Computed values

VPt6Zn (space group P4/mmm) by r²SCAN + SOC → orbital moments (spins along c, V) 0.070 μB, orbital moments (spins along a, V) 0.057 μB
La3Cu2 (space group I4/mmm) by HSE06 → energy of formation -0.11 eV/atom
Lu3Co11B4 (space group P6/mmm) by r²SCAN → nearest neighbours (Co–B) 2.03 Å, nearest neighbours (Co–Co) 2.40 Å, nearest neighbours (Lu–Co) 2.85 Å
Ta5Rh (space group Cmmm) by r²SCAN → field gradient Vzz (Rh) 9.18 ×10²¹ V/m², field gradient's asymmetry (Rh) 0.24
Cd2MgSTe2 (space group Cm) by PBEsol → volume 30.2 Å³/atom
RaSnS3 (space group Pnma) by r²SCAN+rVV10 → mean Bader basin volume (Ra) 28.5 Å³, mean Bader basin volume (Sn) 15.2 Å³, mean Bader basin volume (S) 28.1 Å³
SrTiN2(001) (P4/nmm)/Cu3VSe4(100) (P-43m) junction by r²SCAN+rVV10 → shortest distance across 1.83 Å
Ag7CuCd4Si4S16 (space group I-4) by HSE06 with spin-orbit coupling → band gap with spin-orbit coupling in HSE06 2.10 eV, spin splitting at the valence edge in HSE06 0.000 meV, linear coefficient of the valence edge's spin splitting in HSE06 0.03 eV Å, share of Rashba's pattern in the valence edge's spins in HSE06 0.00 %, spin splitting at the conduction edge in HSE06 0.000 meV, linear coefficient of the conduction edge's spin splitting in HSE06 0.03 eV Å
ScZrIr2 (space group P4/mmm) by LDA → density of states within about 0.4 eV of the Fermi level 0.627 states/eV per atom
Y6Mg23S (space group Fm-3m) by r²SCAN → bulk modulus 45 GPa
Mg3Ga4Al2Te12 (space group C2) by r²SCAN → calculated band gap 2.02 eV
ScPdB4 (space group Pbam) by r²SCAN → mean interband ε2 from 800 to 2500 nm 29
ordered Sn0.5Ge0.5Te (space group R-3m), electron transport by HSE06 + SOC → highest power factor over relaxation time (300 K) 63 ×10¹⁰ W/(m K² s), highest power factor over relaxation time (600 K) 220 ×10¹⁰ W/(m K² s), highest power factor over relaxation time (900 K) 410 ×10¹⁰ W/(m K² s)
InTa2Se4 (space group Imm2), pH: 7 by a Pourbaix diagram (r²SCAN, with tabulated energies of ions and oxides) → driving force to decompose in water at pH 7 and 1.23 V 4.59 eV per atom, share of its atoms other than O and H that dissolve or leave as gas at pH 7 and 1.23 V 57 %, volume of the solids with oxygen that it turns into at pH 7 and 1.23 V, over its own 0.7
Ca2Ag2SeTeF2 (space group P4mm) by PBEsol → shear modulus (Hill average) 28.47 GPa, Young's modulus (Hill average) 74.34 GPa, elastic constant C11 109.9 GPa, elastic constant C12 44.75 GPa, elastic constant C13 47.17 GPa
MoPd12In3 (space group P4/mmm) by r²SCAN → mean Bader charge (Mo) 1.08 e, mean Bader charge (Pd) -0.30 e, mean Bader charge (In) 0.83 e